At the PET-OMAD-S (machine-learned potential) level, zinc blende indium monoarsenide (under an applied pressure of 3 GPa) (remark: without LO-TO splitting) shows a top zone-centre optical mode of 223 1/cm. When InAs (F-43m) at ambient pressure is measured, the highest zone-centre phonon is 221.8 cm⁻¹ (polycrystal, 295 K, micro-Raman).
At the Stillinger-Weber (force field) level, hawleyite (cadmium(II) sulfide) (biaxially strained by -2.4% in the (001) plane) shows a ΔE vs. the undeformed cell of 11.21 meV per atom and an average in-plane normal stress (+ tensile, − compressive) of -3.111 GPa.
At the EAM (force field) level, alpha-zirconium (space group P63/mmc, No. 194) (under an applied pressure of 3 GPa) shows a lowest zone-centre optic mode frequency (negative when imaginary) of 80.80 1/cm.
At the PBEsol level, breithauptite (nickel monoantimonide) (space group P63/mmc, No. 194) (+3% [0001] uniaxial strain, lateral dimensions fixed) shows an average nearest-neighbor distance ⟨dNN⟩ of 2.611 Å, a distance from antimony to the closest atom in its first coordination shell of 2.611 Å and a longest center-to-vertex distance in the Sb coordination polyhedron of 2.611 Å.
At the PBE level, KF (space group Fm-3m) (at 10 GPa) (remark: without LO-TO splitting) shows a top zone-centre optical mode of 267 1/cm. As measured, KF (Fm-3m) at ambient pressure has a highest zone-centre phonon of 185.8 cm⁻¹.
According to PET-OMat-S (machine-learned potential), CaAl2Si2-type BaCd2As2 (space group P-3m1, No. 164) has a mean phonon thermal conductivity κph at a temperature of 300 K of 2.242 W/mK, a κL (⊥ c, 300 K) of 2.373 W/mK, a lattice thermal conductivity κL along c at 300 K of 1.982 W/mK and an orientation-averaged phonon thermal conductivity at 300 K for isotopically pure material of 2.256 W/mK. Experimentally, BaCd2As2 (P-3m1) has a thermal conductivity of 2.8 W/(m K) (polycrystal, 300 K, less the electrons' part) and a thermal conductivity of 2.83 W/(m K) (polycrystal, 295 K, laser flash).
According to LAK, germanium-I (biaxially strained by +0.75% in the (001) plane) (remark: doubtful) has a density of states within about 0.2 eV of the Fermi energy of 0.003 states/eV per atom.
At the r²SCAN+D4 level, mercury(II) telluride (space group P63/mmc, No. 194) shows a total magnetic moment per atom of 0.00 μB per atom.
According to r²SCAN+rVV10, for the best-conducting or the mean polarisation, TlPbTe2Cl2 (space group P21/m, No. 11) has a ħω_p of the lowest plasmon (most conductive polarisation or polarisation average) of 2.57 eV.
At the PBEsol level, MoCo2Al intermetallic (space group P4/mmm, No. 123) shows a bulk resistivity at room temperature of 9.7 micro-ohm cm.
According to PET-OMat-S (machine-learned potential), rubidium platinum carbide (Rb2PtC2) (space group P-3m1, No. 164) (+3% biaxial strain parallel to (0001), zero out-of-plane strain) has a ΔE vs. the undeformed cell of 7.844 meV per atom and an average in-plane normal stress (+ tensile, − compressive) of 1.440 GPa.
At the PBE level, rock-salt SrTe (space group Fm-3m) (+0.8% biaxial strain in the (001) plane) shows a directionally averaged hole effective mass (harmonic mean) of 0.350 m_e, a ΔE vs. the undeformed cell of 1.828 meV per atom and an average in-plane normal stress (+ tensile, − compressive) of 0.657 GPa.
According to PBEsol, harmonic, caesium germanium iodide (space group R3m, No. 160) (element: Cs) has a lowest zone-centre optic phonon frequency in PBEsol (negative values denote imaginary modes) of 28 1/cm, a highest Γ-point phonon frequency without LO-TO splitting (PBEsol) of 103 1/cm, a minimum phonon wavenumber over wave vectors that double the unit cell (DFT-PBEsol, negative when imaginary) of -1 1/cm and an upper edge of the PBEsol phonon spectrum of 161 1/cm.
At the HSE06 level, KZr2(AsO4)3 (space group R-3c) shows a calculated minimum direct band gap of 6.29 eV.
At the HSE06 level, lithium copper sulfide (LiCuS) (space group R-3m, No. 166) shows a calculated bandgap energy of 1.13 eV. In experiments on LiCuS (phase not stated), the optical gap is 2.5 eV (assuming forbidden direct transition, sputtered film, optical transmission and reflection).
According to r2SCAN, FePSe (space group P21/c, No. 14) has a mass density of 6.31 g/cm^3 and an atomization energy per atom of 3.91 eV per atom. Experiment gives it a density of 6.2 g/cm³ (arsenopyrite type, 298 K, X-ray density).
At the r2SCAN level, the (1 0 0) facet of dysprosium scandium sulfide (DyScS3) (space group Pnma, No. 62) shows a surface energy γ of 0.86 J m⁻².
According to r2SCAN, molybdenum chromium silicide (MoCr3Si8) (space group P4/mmm, No. 123) has a mass density of 5.45 g/cm^3, an energy relative to competing phases of 25 meV per atom, an atomization energy per atom of 4.75 eV per atom and a Fermi-level density of states of 0.06 per eV per atom.
At the PBEsol level, zirconium titanium niobium nitride (ZrTi2NbN4) (space group P4mm, No. 99) shows a stiffness matrix element C33 of 594.2 GPa, a stiffness matrix element C44 of 130.0 GPa, a Hill-averaged Poisson ratio of 0.257, an isotropic aggregate VP of 8.743 km s⁻¹, a transverse acoustic velocity vT in polycrystalline form of 5.000 km s⁻¹ and a ΘD (elastic) of 760.1 K.
At the PET-OMAD, anharmonic (SCPH), on a structure that the potential relaxed and DFT didn't level, Zr2Rh (space group P6222) (temperature: 300) shows a lowest static mode wavenumber in the superlattice at 300 K from SCPH using a machine-learned force field of 19 1/cm, a lowest cell-doubling ω_static (SCPH, 300 K, MLIP) of 19 1/cm, a SCPH anharmonicity parameter σ at T = 300 K with quantum nuclear motion, using a machine-learning interatomic potential of 0.23, a vibrational free energy F_vib at T = 300 K (SCPH, ML potential) of -46.4 meV per atom, a temperature above which the structure is dynamically stable by SCPH with a machine-learning interatomic potential of 0.0 K and an anharmonicity score at 300 K for classical nuclei from SCPH with an ML potential of 0.23.
According to r2SCAN, rhodium copper silicide (RhCuSi) (space group Pnma, No. 62) has a mass density of 8.67 g/cm^3, an energy relative to competing phases of 84 meV per atom, an atomization energy per atom of 5.15 eV per atom and a Fermi-level density of states of 0.37 per eV per atom.
At the PET-OMAD-S (machine-learned potential) level, ZrNbSi2 (space group Pmmm) (remark: without LO-TO splitting) shows a top zone-centre optical mode of 398 1/cm.
According to r2SCAN, Cu6P2S (space group Immm, No. 71) has a total magnetic moment per atom of 0.00 μB per atom.
At the PBE level, CdZn2SSe2 (space group I-4m2) (remark: without LO-TO splitting) shows a top zone-centre optical mode of 272 1/cm.